compound & symmetry & case & theory & remark & average electron effective mass [m_0] & measured \\
\hline
NaYCdF6 & P3 & - & r2SCAN meta-GGA & - & 0.61 & - \\
SrNiP2O7 & P21/c & - & r2SCAN+U & - & 9.70 & - \\
BeMg4Te5 & I-4 & - & v2-sregTM & - & 0.40 & - \\
Hg1 Pb3 S3 Se1 & R3m & - & TASK & - & 0.28 & - \\
Cu1 Ge2 O8 Y2 & Cm & - & r2SCAN meta-GGA & - & 22.00 & - \\
C$_{18}$H$_{24}$F$_{12}$N$_{8}$NiP$_{2}$ & P$\bar{1}$ & - & r2SCAN+rVV10 & - & 3.40 & - \\
B2 Cd1 Ge1 O6 & R$\bar{3}$ & - & DFT-LDA & - & 0.52 & - \\
Na2 S6 Sc2 Zr1 & C2/m & - & r2SCAN meta-GGA & - & 0.76 & - \\
C$_{14}$H$_{12}$CoN$_{4}$O$_{2}$ & C2/c & - & r2SCAN+rVV10 & - & 12.00 & - \\
Na2HfGeSe4 & P2/m & - & r2SCAN meta-GGA & - & 0.58 & - \\
C$_{12}$H$_{14}$Cl$_{2}$N$_{2}$Sn & P2$_{1}$/c & - & r2SCAN+rVV10 & - & 5.70 & - \\
BaMnGaF7 & C2/c & - & r2SCAN+U & - & 0.55 & - \\
Li2 Mn1 O6 Po1 & Pnn2 & - & r2SCAN meta-GGA & - & 2.30 & - \\
Al2 Cu4 In2 S6 Se1 Te1 & P1 & under 1.5 GPa pressure & GGA-PBEsol & - & 0.13 & - \\
TlNpCl5 & C2/c & - & r2SCAN+rVV10 & - & 27.00 & - \\
ordered PbS$_{0.2}$Te$_{0.8}$ & R3m & - & GGA-PBEsol & doubtful: the gap is so narrow that the bands may be inverted & 0.35 & - \\
ZnInPS & R3m & - & vdW-DF2 & - & 0.09 & - \\
Ag1 Au1 Cs1 Rb1 S1 Se1 & P1 & - & HSE06 hybrid DFT & doubtful: the cells may differ in a second way, such as a distortion that only some of them made, so their differences needn't come from the stated change & 0.54 & - \\
zinc-blende ZnS & - & - & PBEsol+D3(BJ) & - & 0.17 & electron mass 0.2 m_e (infrared cyclotron resonance in pulsed fields) \\
Pb3Cl3I2Br & R3 & - & GLLB-SC & - & 0.49 & - \\
barium aluminum niobate & Fm$\bar{3}$m & - & r2SCAN meta-GGA & - & 1.30 & - \\
H2 O4 Tb1 Y1 & Pm & - & r2SCAN meta-GGA & - & 0.50 & - \\
LaCoSeO6 & P312 & - & r2SCAN+U & - & 1.80 & - \\
Co1 O8 P2 Sr1 & R$\bar{3}$ & - & r2SCAN+U & - & 18.00 & - \\